Task: estimate the PBEsol+DMFT result for epsilon-TiO.
Answer: Sommerfeld coefficient 0.522 mJ/(mol K²)

Q: What does PBEsol+DMFT give for NbP$_4$ (C2/c)?
A: The Sommerfeld coefficient is 5.730 mJ/(mol K²).

Q: What does PBEsol+DMFT give for Sr$_2$RhNiSi$_2$ (P$\bar{4}$m2)?
A: The Sommerfeld coefficient is 11.628 mJ/(mol K²).

Q: What does PBEsol+DMFT give for V2Au (I4/mmm)?
A: The Sommerfeld coefficient is 6.264 mJ/(mol K²).

Q: What does PBEsol+DMFT give for Mo$_3$Rh (Pm$\bar{3}$n)?
A: The Sommerfeld coefficient is 15.012 mJ/(mol K²).

Q: What does PBEsol+DMFT give for TaVCo$_6$ (Pmm2)?
A: The Sommerfeld coefficient is 56.984 mJ/(mol K²).

Task: estimate the PBEsol+DMFT result for Nb2Co4AlGa (P4/mmm) (P4/mmm order with 33% unlike pairs).
Answer: Sommerfeld coefficient 18.008 mJ/(mol K²)

Task: estimate the PBEsol+DMFT result for Ti5Co4Al (P4/mmm) (-3% biaxial strain in the (110) plane).
Answer: Sommerfeld coefficient 48.83 mJ/(mol K²)

Task: estimate the PBEsol+DMFT result for WNi$_2$Ag (P4/mmm).
Answer: Sommerfeld coefficient 7.016 mJ/(mol K²)

Task: estimate the PBEsol+DMFT result for TiP-type MoC (at 8 GPa).
Answer: Sommerfeld coefficient 1.484 mJ/(mol K²)
In experiments on MoC (phase not stated) at ambient pressure, the Sommerfeld coefficient is 4.4 mJ/(mol K²) (nearly stoichiometric, composition closest to 1:1).

Task: estimate the PBEsol+DMFT result for HfTiVSe$_6$ (P3m1).
Answer: Sommerfeld coefficient 28.044 mJ/(mol K²)

Task: estimate the PBEsol+DMFT result for MgTiFe$_4$ (F$\bar{4}$3m) (+1% uniaxial strain along [111]).
Answer: Sommerfeld coefficient 66.78 mJ/(mol K²)

Task: estimate the PBEsol+DMFT result for alpha-TiAu.
Answer: Sommerfeld coefficient 2.940 mJ/(mol K²)

Task: estimate the PBEsol+DMFT result for the (010) surface of La2FeGe4 (Amm2) (8.7 Å film).
Answer: Sommerfeld coefficient 23.520 mJ/(mol K²)

Task: estimate the PBEsol+DMFT result for Y$_2$Pt$_3$PdAl$_2$ (P3m1).
Answer: Sommerfeld coefficient 10.104 mJ/(mol K²)

Task: estimate the PBEsol+DMFT result for Ta$_4$CuNiAl$_4$ (Amm2).
Answer: Sommerfeld coefficient 14.06 mJ/(mol K²)

Task: estimate the PBEsol+DMFT result for CaNi$_4$Sb$_2$ (P4$_2$/mnm).
Answer: Sommerfeld coefficient 22.617 mJ/(mol K²)

Q: What does PBEsol+DMFT give for a (110)-oriented surface of VRhSb (F$\bar{4}$3m) (4.2 Å film)?
A: The Sommerfeld coefficient is 25.116 mJ/(mol K²).

Q: What does PBEsol+DMFT give for CoBiS (Pmn2$_1$) (+2.25% biaxial strain in the (010) plane, other dimensions held)?
A: The Sommerfeld coefficient is 3.285 mJ/(mol K²).

Task: estimate the PBEsol+DMFT result for IrMoO$_5$ (Amm2).
Answer: Sommerfeld coefficient 4.550 mJ/(mol K²)

Task: estimate the PBEsol+DMFT result for a (100)-oriented surface of Co$_5$Pd$_2$ (C2/m) (8.4 Å film).
Answer: Sommerfeld coefficient 182.49 mJ/(mol K²)

Task: estimate the PBEsol+DMFT result for RuO$_2$ (P4$_2$/mnm) (-0.75% biaxial strain in the (001) plane).
Answer: Sommerfeld coefficient 12.378 mJ/(mol K²)
Experimentally, RuO2 (P42/mnm) has a Sommerfeld coefficient of 5.13 mJ/(mol K²) (from 1.1 to 10 K, from the heat capacity, on a single crystal).

Q: What does PBEsol+DMFT give for TaTi$_2$C (Cmmm)?
A: The Sommerfeld coefficient is 8.760 mJ/(mol K²).

Task: estimate the PBEsol+DMFT result for Ti$_3$Au (P4/mmm) (+1% biaxial strain in the (001) plane).
Answer: Sommerfeld coefficient 12.976 mJ/(mol K²)